First-principles data

## RaCu2O4 (I41/a)
r2SCAN shifted to the HSE06 gap results
refractive index at 589 nm (E ⊥ c): 3.02
real part of the refractive index for E ∥ c at 589 nm: 3.87

## sodalite-type ClGa3Li4O12Si3
r²SCAN results
modulus of hydrostatic compression: 58.7 GPa

## Ca2InN (Cmcm), electrons in the conduction band
r2SCAN + SOC results
remark: The undoped crystal's own electrons and holes change the coefficient by 10 μV/K or more up to 10²¹ per cm³ at 300 K, up to 10²¹ at 600 K and up to 10²¹ at 900 K, and the second set's often at heavier doping and lower temperature too. Those values, of which some even have their sign reversed, hang on the overlap, and on giving electrons and holes the same relaxation time. r2SCAN can close a real gap. HSE06 gives these bands no gap
Seebeck coefficient S at T = 600 K and doping concentration 1e+18 cm⁻³: 14 μV/K
Seebeck coefficient S at T = 600 K and doping concentration 1e+19 cm⁻³: 14 μV/K
Seebeck coefficient S at T = 600 K and doping concentration 1e+20 cm⁻³: 14 μV/K
Seebeck coefficient S at T = 600 K and doping concentration 1e+21 cm⁻³: 5 μV/K

## c-In2O3, defect pair of Ga replacing In and C replacing O (Ga_In–C_O)
PBE0 results
remark: C_O–Ga_In(+6) may not be converged; C_O(+6) may not be converged
association energy for C_O⁶⁺ + Ga_In⁰ → (C_O-Ga_In)⁶⁺ (energy cost of separating the pair): 1.57 eV

## MnTaTi3 (C2/m)
r²SCAN results
E_f: 0.0 eV/atom

## BiS3Sb (C2/m), 2D slab, 2-layer
PBEsol+D3(BJ) results
surface ionisation energy: 5.9 eV

## CSe2 (Pnma)
r2SCAN+D3(BJ) results
remark: doubtful
unit-cell edge length a: 8.697 Å

## Nb2TaTe8V (R3m)
r2SCAN+rVV10 results
absolute value of eQV_zz/h at the vanadium nucleus: 7.37 MHz
highest zero-field quadrupole resonance frequency of the V nuclei: 1.58 MHz

## MnHC2O3 (P2_1/c)
r²SCAN results
specific heat at constant volume at 298 K: 0.797 J g⁻¹ K⁻¹

## Ga2Ni2Ti (Pmmn)
r²SCAN results
L* (CIELAB colour): 76
a* (CIELAB colour): 0.00
b* coordinate in CIELAB colour space: -3
C*ab: 3

## Ca4Nb2O9 (P2_1/c), Cl replacing O (Cl_O), Wyckoff 4e, x = 0.17, y = 0.17, z = 0.55
r2SCAN with HSE06 band edges results
remark: further charges may be stable
zero-phonon transition energy for hole capture by the q = 0 defect: 4.29 eV
relaxation energy for hole capture in charge state 0: 0.96 eV
mean phonon energy ħω for hole capture at q = 0: 76 meV
S (Huang–Rhys, lower bound) for h⁺ capture at q = 0: 12.6
ΔEb (classical, nonradiative hole capture, q = 0): 2.88 eV
PL peak position for radiative hole capture by the 0 charge state: 3.33 eV

## moganite-type AlPO4 (P2/c)
r²SCAN results
ion-clamped dielectric constant: 2.33
ionic dielectric constant: 2.18
real part of the refractive index: 1.53
birefringence: 0.011
sub-bandgap reflectance: 0.043
electronic polarizability αe: 5.65 Å³ per formula unit
experiment: AlPO4 (P3221): electronic permittivity = 2.32 (in the basal plane, optical value quoted from Weber's handbook); AlPO4 (berlinite, P3121): refractive index = 1.524 (mean of ordinary and extraordinary indices, wavelength not clearly stated)

## F5LiNaPd (C2/c)
HSE results
calculated smallest valence-to-conduction band separation at the same k-point: 2.87 eV

## Mo2Nb (Fd-3m)
SevenNet-l3i5 (machine-learned potential) results
softest optical mode frequency at q = 0 (negative if unstable): 107.3 cm^-1

## 1T-PtS2, Pt(4f7/2) photoemission peak
HSE results
binding energy relative to the valence band maximum: 72.02 eV

## Mo5N6 (P6_3/mcm)
r²SCAN results
elastic modulus c11: 589 GPa
elastic modulus c12: 205 GPa
elastic modulus c13: 150 GPa
elastic modulus c33: 726 GPa
elastic modulus c44: 226 GPa

## Sr2CoTaO6 (Fm-3m), Ta on Sr's site, in the growth that favours it most
r2SCAN with HSE06 band edges results
remark: further charges may be stable
defect formation energy of the +3 charge state for EF at the valence band edge: -1.46 eV
defect formation energy of the +2 charge state for EF at the valence band edge: 0.68 eV
defect formation energy of the +1 charge state for EF at the valence band edge: 3.44 eV

## Pm-3m ScAl3(111) on R-3 Mo3Te4(10-11)
r2SCAN+rVV10 results
W_sep: 1.13 J/m^2
minimum interfacial distance: 2.69 Å
Φ(ScAl3) − Φ(Mo3Te4): -0.716 eV

## S2Se2Sn3 (C2/m)
r2SCAN+rVV10 results
K0: 23 GPa

## herzenbergite (SSn)
r²SCAN results
dimensionless Fröhlich hole–LO-phonon coupling strength: 0.63
Fröhlich α for electrons: 0.46

## AlRuSc2 (Fm-3m)
r²SCAN results
real permittivity ε′ at 633 nm: 8.7
imaginary relative permittivity (2nk) at 633 nm: 15

## Cu2Sn3 (P6_3/mmc)
r²SCAN results
bulk resistivity times mean free path along the axis where the product is largest: 11.1 ×10⁻¹⁶ Ω m²

## BiCrNbO6 (Cmm2)
r2SCAN+U shifted to the HSE06 gap results
calculated E_onset − Eg: 0.71 eV
photon energy at which the direct absorption coefficient reaches 10 μm⁻¹: 2.04 eV
direct-transition absorption coefficient α(589 nm): 9.6 per μm
ideal solar cell efficiency for a 0.5 μm thick absorber with direct absorption only: 14.0 %

## AlNbO6Pt (Pbcn)
r²SCAN results
E_f: -2.3 eV/atom